We ran DFT (r2SCAN) on the (10-11) facet of trechmannite (AgAsS2) and found that its surface ionization energy is 5.29 eV. We ran DFT (r2SCAN) on Au6In in #123 and found that its 400–700 nm absorption cross section per volume of a sphere in water in the small-particle limit is 27 μm²/μm³ and its 700–1350 nm absorption cross section per volume of a sphere in water in the small-particle limit is 2.0 μm²/μm³. When a random solid solution of La2NiPt0.25Mn0.75O6 in #14 is calculated with r2SCAN+U, the mean nearest-neighbor Pt–O bond distance is 2.01 Å and the mean nearest-neighbor Mn–O bond distance is 1.92 Å. When niobium arsenide in #63 is calculated with DFT-PBEsol, the enthalpy of formation is -0.69 eV atom⁻¹. We ran r2SCAN+rVV10, for the best-conducting or the mean polarisation on Y4GaTe3 in #13 (remark: above a zero of ε1 at 0.72 eV that is too damped to count) and found that its lowest plasmon energy (best-conducting or mean polarization) is 15.52 eV. We ran DFT (LDA) on Li2NbF6 in #162 and found that its density of states within about 0.2 eV of the Fermi energy is 1.446 states/eV per atom. We ran DFT (r2SCAN) on Y2NCl3 in Pbcn and found that its E_hull is 0.0 meV/atom, its cohesive energy (E_coh) is 5.28 eV atom⁻¹ and its density is 3.77 g/cm3. When C(N) in In2AlN3 in #36 (8b lattice site, (x, y, z) = (0.15, 0.18, 0.6), host decomposition phases as chemical reservoirs) is calculated with r2SCAN with HSE06 band edges, the energy of defect formation with the Fermi level at the gap centre is 3.58 eV. We ran SOGGA on CsGeI3 in R3m and found that its atomic volume is 38.9 Å^3/atom. When CsGeI3 (R3m) is measured, the volume is 42.79 Å³/atom (293 K, diffraction). We ran hybrid DFT (HSE06) on Sc3Te2 in Pnma and found that its calculated bandgap energy is 0.00 eV. When KTlFeBr5 in #15 is calculated with r2SCAN+U+rVV10, the me* is 27.00 mₑ. When the (02-21) facet of KTaO2F in #152 is calculated with DFT (r2SCAN) (remark: perhaps lowered by a distortion), the γ_surf is 0.73 J m-2. We ran r2SCAN+rVV10 on Rb2Mg3S4 in #72 and found that its conduction-band density-of-states effective mass is 0.31 mₑ, its effective conduction band density of states (300 K) is 4.3e+18 cm^-3, its spacing of the two lowest CBs is 0.39 eV, its mh* is 1.9 mₑ, its density of states effective mass of holes is 3.9 mₑ and its VB effective density of states at room temperature is 1.9e+20 cm^-3. When O(i) in Sc4SiS3 in #139 is calculated with DFT (r2SCAN), the binding energy for single-O insertion is 2.77 eV, the partial atomic volume of a single added O atom is 9.1 Å^3 and the change in the cell's net magnetic moment due to a single oxygen interstitial is 0.00 μB. When CaMg3SiN4 in #88 is calculated with r2SCAN+SOC, the valence-band spin-splitting energy is 0.00 meV, the α (VB spin splitting) is 0.00 eV Å, the conduction-band spin splitting is 0.00 meV and the spin-splitting strength α in the conduction band is 0.00 eV Å. We ran DFT (r2SCAN) on BaMg10Ag2 in Fmmm and found that its unscreened free-carrier plasma energy ħω_p is 4.57 eV, its minimum Drude plasma frequency over polarization directions is 4.08 eV, its energy of the lowest-lying plasmon is 9.81 eV, its plasmonic FOM (−Re ε/Im ε) at 633 nm is 1.4, its solar absorptance of an opaque sample is 21 % and its luminous transmittance of a 10 nm thick film is 27 %. When Te(B) in V3B2 in #127 (1-in-12 replacement) is calculated with DFT (LDA), the density of states within about 0.4 eV of the Fermi energy is 0.439 states/eV per atom. When MgPd5Si2 in #71 is calculated with DFT (r2SCAN), the ωp is 4.19 eV, the root mean square (RMS) electron velocity on the Fermi surface is 5.87 ×10⁵ m/s, the ρλ is 18.5 ×10⁻¹⁶ Ω m², the lowest Drude plasma frequency is 3.51 eV, the maximum Drude plasma frequency is 5.29 eV and the ρ0λ along the best axis is 13.6 ×10⁻¹⁶ Ω m². We ran r2SCAN+U on Sr3NbV2O9 in #3 and found that its stiffness coefficient c46 is 3.8 GPa. When amorphous Si77K23 oxide is calculated with r2SCAN+rVV10 (remark: a learned potential made the glass), the constant-volume specific heat (harmonic approximation, 100 K) is 0.305 kJ/(kg K), the constant-volume specific heat (harmonic approximation, 150 K) is 0.444 kJ/(kg K), the constant-volume specific heat (harmonic approximation, 200 K) is 0.557 kJ/(kg K), the constant-volume specific heat (harmonic approximation, 250 K) is 0.652 kJ/(kg K), the constant-volume specific heat (harmonic approximation, 300 K) is 0.731 kJ/(kg K) and the constant-volume specific heat (harmonic approximation, 400 K) is 0.851 kJ/(kg K). When orthorhombic silicon disulfide (under uniaxial strain of -1% in the [100] direction) is calculated with rev-vdW-DF2, the lowest Γ-point phonon frequency excluding acoustic modes (imaginary reported as negative) is 86.26 cm^-1. When LaLuCo2Si2 in #74 (under uniaxial strain of -1.2% in the [100] direction) is calculated with DFT-PBEsol (remark: doubtful: two programs disagree under PBEsol), the tension-positive uniaxial stress is -1.549 GPa. When VPbGe in #151 is calculated with DFT-PBEsol, the magnetization M is 0.12 μ_B/atom. We ran DFT (r2SCAN) on MgAg6In2 in #136 and found that its average QTAIM atomic volume of Mg is 6.3 Å^3, its average QTAIM atomic volume of Ag is 19.8 Å^3 and its average QTAIM atomic volume of In is 20.3 Å^3.